Simulation summary

molybdenum ditelluride (0001) [P63/mmc]/OsAs2(010) [Pnnm] stack
functional: r2SCAN+rVV10 with HSE06 band edges
valence band offset ΔEv (positive if lower in the substrate): 0.256 eV
conduction band offset ΔEc (positive if lower in the substrate): 0.210 eV

Rb3LiCd2F9 (P-3m1, No. 164)
functional: DFT-r2SCAN
free-carrier plasma frequency: 0.92 eV
√⟨v_F²⟩: 1.68 ×10⁵ m/s
ρ·λ: 103 ×10⁻¹⁶ Ω m²
smallest principal plasma frequency: 0.57 eV
ωp,max: 1.05 eV
product of bulk resistivity and mean free path (ρ0λ) along the optimal axis: 79.9 ×10⁻¹⁶ Ω m²

La5SnSb4 (I4/m, No. 87)
functional: r2SCAN+rVV10
calculated Eg (with SOC): 0.00 eV

Ba2InSbO (P21/m, No. 11)
functional: r2SCAN+rVV10
Ba root mean square displacement (1D RMSD) at 0 K: 0.041 Å
In root mean square displacement (1D RMSD) at 0 K: 0.042 Å
Sb root mean square displacement (1D RMSD) at 0 K: 0.042 Å
O root mean square displacement (1D RMSD) at 0 K: 0.064 Å

substitutional Pt on the Ni site at the NiSi0.5Ge0.5(10-1)/Si0.5Ge0.5(111) interface, 2D concentration of 1.88×10¹⁴ atoms per cm²
functional: DFT-r2SCAN
remark: an idealized interface; this method failed its lab check
electron barrier height: 0.32 eV
p-type SBH: 0.28 eV

SrAgSF (P4/nmm, No. 129)
functional: DFT-r2SCAN
E above hull: 0.0 meV atom⁻¹
cohesive energy of the solid: 4.39 eV/atom
ρ_calc: 5.43 g/cm^3

yavapaiite-type SrGe(PO4)2 (C2/m, No. 12)
functional: DFT-HSE06
mean atomic volume: 12.3 Å³/atom
observed: SrGe(PO4)2 (C2/c): volume 12.17 Å³/atom (293 K, diffraction)

MoSi2-type Cr2Al, [100] axis strained by +2%, remaining dimensions unchanged
functional: PET-OMat-S (machine-learned potential)
remark: without LO-TO splitting
highest-frequency Γ mode without LO–TO splitting: 362 cm^-1

non-crystalline Ni0.5W0.1Ta0.06B0.34
functional: DFT-r2SCAN
remark: a learned potential made the glass
harmonic phonon specific heat at 100 K: 0.163 J/(g K)
harmonic phonon specific heat at 150 K: 0.229 J/(g K)
harmonic phonon specific heat at 200 K: 0.274 J/(g K)
harmonic phonon specific heat at 250 K: 0.306 J/(g K)
harmonic phonon specific heat at 300 K: 0.327 J/(g K)
harmonic phonon specific heat at 400 K: 0.354 J/(g K)

NaSr2CdSnBi (10-11) surface (P3m1, No. 156)
functional: r2SCAN+rVV10
remark: may be polar
surface energy γ: 0.69 J/m2

Ba2Ag2Te2Se (C2/m, No. 12)
functional: DFT-r2SCAN
heat of formation: -1.28 eV/atom

Ra3Ga2Ge4O14 (P321, No. 150)
functional: DFT-r2SCAN
average net Bader charge per Ra atom: 1.68 e
average net Bader charge per Ga atom: 1.90 e
average net Bader charge per Ge atom: 2.50 e
average net Bader charge per O atom: -1.34 e

Nb3CoB7 (Cmcm, No. 63)
functional: DFT-r2SCAN
nearest-neighbour B–B distance: 1.70 Å
shortest Co–B distance: 2.15 Å
shortest Nb–B distance: 2.38 Å

BiCuNi2O6 (Pnma)
functional: r2SCAN+U+rVV10
calculated smallest valence-to-conduction band separation at the same k-point: 0.46 eV

BaMoF7 (P21/m, No. 11)
functional: r2SCAN+U
Ba 5p orbital occupancy per atom: 6.0
occupied Ba 5p band centre relative to the VBM: -10.71 eV
Mo 4d orbital occupancy per atom: 3.1
occupied Mo 4d band centre relative to the VBM: -5.36 eV
F 2p orbital occupancy per atom: 5.6
occupied F 2p band centre relative to the VBM: -4.05 eV

Y2NiGe4 (Amm2, No. 38)
functional: DFT-r2SCAN
average volume of yttrium atoms by Bader partitioning: 15.6 Å3
average volume of nickel atoms by Bader partitioning: 14.3 Å3
average volume of germanium atoms by Bader partitioning: 22.4 Å3